We ran r2SCAN on cubic BaO3Ru and found that its Curie transition temperature is 403 K, its mean-field ordering temperature is 681 K, its Curie–Weiss θ is 681 K and its bandwidth of the spin-wave dispersion is 513 meV. Measurements on it find a Curie temperature of 60 K (cubic perovskite, synthesised at 18 GPa). We ran r2SCAN on Ba3BiO6 (R-3) and found that its Curie transition temperature is 85 K, its mean-field ordering temperature is 113 K, its Curie–Weiss θ is 113 K and its bandwidth of the spin-wave dispersion is 518 meV. When CaCu(CO3)2 (P-1) is calculated with r2SCAN+U, the Curie transition temperature is 1.3 K, the mean-field ordering temperature is 8.9 K, the Curie–Weiss θ is 8.9 K and the bandwidth of the spin-wave dispersion is 9.2 meV. When CrF5SZn (P1) is calculated with r2SCAN+U, the Curie transition temperature is 1.2 K, the mean-field ordering temperature is 14 K, the Curie–Weiss θ is -12 K and the bandwidth of the spin-wave dispersion is 2.5 meV. We ran r2SCAN+U+rVV10 on O7V3 (Pmmn) and found that its Curie transition temperature is 3.6 K, its mean-field ordering temperature is 5.1 K, its Curie–Weiss θ is 5.1 K, its bandwidth of the spin-wave dispersion is 5.8 meV, its spin wave stiffness D is 11 meV Å² and its exchange stiffness A is 0.04 pJ/m. Experiment gives O7V3 (C2/c) a Curie-Weiss temperature of 4 K (high-temperature fit). We ran r2SCAN on ScHfFeCu (P4mm) and found that its Curie transition temperature is 397 K, its mean-field ordering temperature is 529 K and its Curie–Weiss θ is 529 K. We ran r2SCAN on spinel CdCr2S4 and found that its Curie transition temperature is 129 K, its mean-field ordering temperature is 242 K, its Curie–Weiss θ is 242 K, its bandwidth of the spin-wave dispersion is 65 meV, its spin wave stiffness D is 45 meV Å² and its exchange stiffness A is 0.80 pJ/m. In the lab, it shows a Curie temperature of 86 K (spinel) and a Curie-Weiss temperature of 155 K (from the magnetic susceptibility, on a single crystal).